Computed values

post-perovskite MgGeO3, -1% (100) biaxial strain | MVS | calculated band-gap energy: 4.26 eV [experiment: unstrained MgGeO3 (Pbca): optical gap = 5.68 eV (polycrystal, 295 K, diffuse reflectance)]
C4H12F4O2S2Sn2 in P-1, at 6 GPa | HSE06+D3(BJ) | calculated band-gap energy: 4.89 eV
zircon-type ScVO4, ε = -3.6% along [001], all other strain components zero | GGA-PBEsol | calculated band-gap energy: 2.69 eV [experiment: unstrained ScVO4 (I41/amd): optical gap = 3.49 eV (77 K, lowest band of the luminescence excitation spectrum)]
Zr2Pt2PbSn in R3m | GGA-PBEsol | calculated band-gap energy: 0.90 eV
NiPt in I41/amd | HSE | calculated band-gap energy: 0.00 eV [experiment: Pt0.5Ni0.5 (alloy, disordered fcc, Fm-3m): band gap = 0 eV (a metal, no gap)]
Y3NiHfN5 in R3m, No. 160 | r²SCAN | calculated band-gap energy: 0.41 eV
La2TaN3 in C2/c | HSE | calculated band-gap energy: 0.00 eV
C6H9IS3 in P-1 | HSE | calculated band-gap energy: 3.71 eV
YCr6S8 in R-3, No. 148 | r²SCAN | calculated band-gap energy: 0.00 eV
AgGa3As2Se2 in P-4m2, No. 115 | ωB97X | calculated band-gap energy: 5.26 eV
Cs3NdPm2S6 in C2/m, No. 12 | HSE (remark: 4f levels left out) | calculated band-gap energy: 2.99 eV
spinel MgRh2O4 | r2SCAN+rVV10 | calculated band-gap energy: 1.57 eV
Al3SbP2 in P-421m, No. 113 | HSE | calculated band-gap energy: 1.40 eV
SbTeCl in P63mc | r2SCAN+rVV10 | calculated band-gap energy: 1.15 eV
Fe2Ni3Pt in C2/m | r²SCAN | calculated band-gap energy: 0.00 eV
C5H5CuN4 in Pca21 | HSE | calculated band-gap energy: 3.02 eV
Rb(NH3)2I in C2/c | HSE | calculated band-gap energy: 4.77 eV
Hf3Mn2In3 in P-62m, No. 189 | r²SCAN | calculated band-gap energy: 0.00 eV
Cs2CuMoS4 in Fddd, No. 70 | HSE | calculated band-gap energy: 1.08 eV
Kr in P63/mmc, No. 194 | ωB97X | calculated band-gap energy: 12.92 eV [experiment: Kr (solid, Fm-3m): band gap = 11.7 eV]
ScVN2 in R-3m, No. 166, in the ScTiN2 lattice | vdW-DF-cx | calculated band-gap energy: 0.00 eV
C10H10Cl2N2Si in P-1, No. 2 | HSE | calculated band-gap energy: 3.57 eV
CuMgO2 in Cmmm, No. 65 | HSE | calculated band-gap energy: 0.00 eV
NbW2Se2S4 in R3m, No. 160 | HSE | calculated band-gap energy: 0.11 eV
Zr3N2 in P-3m1, No. 164 | HSE | calculated band-gap energy: 0.00 eV
tetragonal CaTiO3, -4.5% (001) biaxial strain | r²SCAN | calculated band-gap energy: 2.71 eV [experiment: unstrained CaTiO3 (Pnma): band gap = 3.5 eV (approximate value)]
RuSi in Immm | HSE | calculated band-gap energy: 0.00 eV [experiment: RuSi (P213): band gap = 0.31 eV (activated resistivity)]
Hf3Sn in P63/mmc | HSE03 | calculated band-gap energy: 0.00 eV
CsK2Sn2Cl7 in Imm2, No. 44 | HSE | calculated band-gap energy: 2.84 eV
LaZn2In in Fm-3m | GGA-PBEsol | calculated band-gap energy: 0.00 eV
Cs3Re2SF10 in I4/mmm, No. 139 | HSE | calculated band-gap energy: 1.41 eV
Na2LaScSeS3 in Pm, No. 6 | optB86b-vdW | calculated band-gap energy: 1.85 eV